Calculated properties

HSE06 hybrid DFT gives SrMnNiP<sub>2</sub> (I-4m2, no. 119) a calculated bandgap E<sub>g</sub> for a single spin orientation of 1.10 eV.

r2SCAN meta-GGA predicts that Tm<sub>5</sub>Si<sub>2</sub>Sb<sub>2</sub> (Cmce, no. 64) has a N(E<sub>F</sub>) of 0.58 per eV per atom.

PET-OMat-S (machine-learned potential) gives Nb4W (R-3m) a min. optical phonon freq. at Γ (imag. as negative) of 134.7 cm-1.

r²SCAN+U gives SrLaCuAlO<sub>5</sub> (Pbcm, no. 57) a max. atomic-sphere spin moment m<sub>s</sub> of 0.59 μB and a min E(other magnetic orders) − min E(altermagnetic orders) of -65 meV per magnetic atom.

GLLB-SC predicts that Zn<sub>2</sub>VN<sub>3</sub> (Cmc2<sub>1</sub>, no. 36) (on the lattice of Zn2TaN3) has a calculated band gap of 2.16 eV. When Zn2VN3 (alloy, P63mc) is measured, the band gap is 2.15 eV (film, optical transmittance edge).

r²SCAN+U predicts that In<sub>2</sub>VF<sub>6</sub> (P2<sub>1</sub>/c, no. 14) has a m<sub>e</sub>* (5° from c*) of 0.69 mₑ, an electron effective mass at 5° from the a axis of 5.4 mₑ and a m<sub>e</sub>* along b of 16 mₑ.

HSE06+D3 predicts that HgI2 (Cmc21) has a longest I bond length in the first coordination shell of 2.629 Å.

r²SCAN+D4 predicts that CaBi<sub>2</sub>S<sub>4</sub> (R-3m, no. 166) (remark: doubtful: it includes the strain energy of another functional's geometry) has an enthalpy of formation of -1.03 eV per atom.

HSE06 hybrid DFT gives the strontium 3d5/2 core state in Ba<sub>2</sub>SrWO<sub>6</sub> (R-3, no. 148) a binding energy with respect to the top of the valence band of 128.63 eV.

r2SCAN meta-GGA gives Ag7Se3S (Cm) a d<sub>NN</sub>(Ag–S) of 2.49 Å and a d<sub>NN</sub>(Ag–Se) of 2.59 Å.

HSE06 hybrid DFT predicts that Fe3Al2Si3O12 (Cc) has a calculated smallest valence-to-conduction band separation at the same k-point of 3.91 eV.

r2SCAN meta-GGA predicts that a ferroelectric barium aluminum oxide(0001) slab (BaO-terminated, with Ba<sub>3</sub>O<sub>3</sub> beneath, from the bulk band edges) has an E<sub>vac</sub> − E<sub>VBM</sub> of 5.18 eV.

r²SCAN with HSE06 band edges predicts that a TiIr contact to 3C-SiC(100) (remark: this method failed its lab check) has an n-type barrier height of 0.43 eV and a p-type barrier height of 1.79 eV.

r²SCAN+rVV10 predicts that Ag(C8H6ON4S)(PF6) (Cm) has a d<sub>NN</sub>(C–H) of 1.08 Å, a d<sub>NN</sub>(C–N) of 1.32 Å, a d<sub>NN</sub>(O–S) of 1.50 Å, a d<sub>NN</sub>(P–F) of 1.61 Å and a d<sub>NN</sub>(Ag–N) of 2.34 Å.

r2SCAN meta-GGA predicts that Pt<sub>2</sub>TiSn (Cmcm, no. 63) has a mean imaginary dielectric constant ε₂ due to interband transitions at wavelengths of 800 to 2500 nm of 33.

r2SCAN meta-GGA predicts that Li<sub>3</sub>Cu<sub>4</sub>F<sub>12</sub> (Im-3, no. 204) has an enthalpy of formation of -2.20 eV per atom.

r2SCAN meta-GGA predicts that AgCu<sub>2</sub>VSe<sub>4</sub> (P-42m, no. 111) has a Fröhlich α (holes) of 0.214, a polaron binding energy for holes of 4.4 meV, a polaron mass for holes of 0.76 mₑ and a mean energy of the longitudinal polar phonons of 21 meV.

r²SCAN+rVV10 gives Pd(AsF<sub>6</sub>)<sub>2</sub> (P-1, no. 2) an energy above the convex hull of 0.0 meV/atom, a cohesion energy of 3.55 eV per atom and a mass per unit volume of 4.38 g cm⁻³.

r2SCAN meta-GGA predicts that C10H9CdNO8 (P-1) has an E<sub>g</sub> (r2SCAN, no SOC) of 3.14 eV.

r2SCAN meta-GGA predicts that Pb2MgWO6 (Fm-3m) has a number of electrons in occupied 2p states per O atom of 5.0 and an occupied O 2p band center relative to the valence band maximum of -2.37 eV.

r2SCAN meta-GGA predicts that Sr5Ge3 (I4/mcm) (remark: metallic, and in good metals electrons carry most of the heat) has a Pugh ratio (K/G) of 1.42, a longitudinal sound velocity v<sub>L</sub> of 3.90 km/s, a v<sub>t</sub> of 2.35 km/s, a Debye-averaged speed of sound of 2.60 km/s, a Θ<sub>D</sub> of 241 K and a minimum lattice contribution to the thermal conductivity of 0.47 W/m-K.

r²SCAN with HSE06 band edges gives a nitrogen-for-oxygen substitution (N<sub>O</sub>) in AuAsO<sub>4</sub> (C2/c, no. 15) (site 8f at 0.02 0.23 0.07, in equilibrium with the phases into which the crystal would decompose) a ΔE<sub>f</sub>(q = +1) with the Fermi energy at the VBM of 3.57 eV, a ΔE<sub>f</sub>(q = 0) with the Fermi energy at the VBM of 4.22 eV and a ΔE<sub>f</sub>(q = -1) with the Fermi energy at the VBM of 6.99 eV.

r²SCAN+rVV10 predicts that Bi8Se9 (R-3m) (at 300 K) has a median free path ℓ of the phonons that carry heat of 19 nm, a median group velocity v<sub>g</sub> of the heat carriers of 1.3 km/s and a median τ<sub>ph</sub> (heat carriers) of 15 ps.

DFT (PBEsol) gives Yb<sub>4</sub>Bi<sub>2</sub>O (I4/mmm, no. 139) (remark: without LO-TO splitting) a top zone-centre optical mode of 324 cm-1.